First-principles data

1. monoclinic NiCa<sub>2</sub>N<sub>2</sub> (space group C2/m): HISS mean atomic volume 15.2 Å^3/atom [measured: NiCa2N2 (I4/mmm): volume = 15.56 Å³/atom (297 K, diffraction)]
2. trigonal Ga<sub>2</sub>Al<sub>2</sub>P<sub>3</sub>As (space group P3m1): DFT-r2SCAN mean atomic volume 21.0 Å^3/atom
3. orthorhombic MgSn<sub>2</sub>O<sub>3</sub> (space group Pmn2<sub>1</sub>), -1% biaxial strain in the (001) plane: DFT-r2SCAN mean atomic volume 18.9 Å^3/atom
4. orthorhombic Sc<sub>4</sub>Sb<sub>3</sub>Se (space group Cmmm), -0.5% biaxial strain in the (001) plane: PET-OMAD-S (machine-learned potential) mean atomic volume 23.1 Å^3/atom
5. Rh4Sn3Bi (space group Pm): DFT-r2SCAN mean atomic volume 19.2 Å^3/atom
6. triclinic ReLuSr<sub>2</sub>O<sub>6</sub> (space group P-1): DFT-r2SCAN mean atomic volume 13.5 Å^3/atom
7. MgTiRhIn (space group F-43m): DFT-r2SCAN mean atomic volume 16.6 Å^3/atom
8. tetragonal NiPtFe (space group I4mm), +2.4% biaxial strain in the (110) plane: DFT (LDA) mean atomic volume 12.3 Å^3/atom
9. Sr4PBiS (space group I4mm): SCAN+rVV10 mean atomic volume 34.9 Å^3/atom
10. rhombohedral Ga<sub>3</sub>In<sub>2</sub>N<sub>4</sub>Sb (space group R3m): PET-MAD-S 1.6 (machine-learned potential) mean atomic volume 16.6 Å^3/atom
11. monoclinic C<sub>2</sub>H<sub>3</sub>Cd<sub>2</sub>N<sub>3</sub>O<sub>5</sub>S (space group C2/c): r²SCAN+rVV10 mean atomic volume 11.3 Å^3/atom [measured: volume = 11.53 Å³/atom (298 K, diffraction)]
12. tetragonal CoTa<sub>8</sub>Si<sub>3</sub> (space group P4/mcc): DFT-r2SCAN mean atomic volume 15.9 Å^3/atom